BeCd2Zn2Te5 [R3m], with the lattice vectors of BeHg2Zn2Te5 by HSE06 => computed band gap 1.8 eV
Cs2PbI4 [C2/m] by HSE06 => computed band gap 3.1 eV
Ca6HfO8 [Fm-3m] by an optimally tuned hybrid with spin-orbit coupling => computed band gap 7.0 eV
CdSnxSi1−xP2 (x = 0.367) [I-42d], random mixed crystal by HSE06 => computed band gap 2.0 eV
LiBa4Ga5Se12 [P-421c], on the r2SCAN+rVV10 structure by HSE06 => computed band gap 2.9 eV
Al2Sn2O5 [P21] by r2SCAN+rVV10 => computed band gap 2.1 eV
AgNbO3 [Pbcm], single point on the r2SCAN geometry by HSE06 with spin-orbit coupling => computed band gap 3.1 eV [measured: band gap = 2.8 eV (polycrystal, UV-vis absorption)]
Tl6CdI2Br6 [Fm-3m] by HSE06 => computed band gap 3.1 eV
Ag4Fe2Sn2Se7S [Pm], P = 2 GPa by r2SCAN+rVV10 => computed band gap 0.3 eV
Sn2Si3C4Ge [P3m1], uniaxial ε_[11-20] = +1%, ε⊥ = 0 by HSE06 => computed band gap 0.0 eV
SrNi2Ga2 [Fddd] by r²SCAN => computed band gap 0.0 eV
NbMo2Pt [P4/mmm] by rev-vdW-DF2 => computed band gap 0.0 eV